{"compound": "La6CoIn2", "space_group": "C2/m", "method": "r2SCAN", "dNN(La–Co) [Å]": 2.49, "dNN(La–In) [Å]": 3.64}
{"compound": "B2LuRu3", "space_group": "No. 191", "measured": "volume 12.88 Å³/atom (diffraction)", "method": "r2SCAN", "volume [Å^3/atom]": 12.8}
{"compound": "B2HfMo", "space_group": "No. 38", "method": "r2SCAN", "minimum B–B interatomic distance [Å]": 1.85, "dNN(Mo–B) [Å]": 2.34, "dNN(Hf–B) [Å]": 2.44}
{"compound": "Ag2YZn3", "space_group": "No. 191", "system": "(11-20) surface", "method": "r2SCAN", "Ead (intact CH4, r2SCAN) [eV]": -0.29}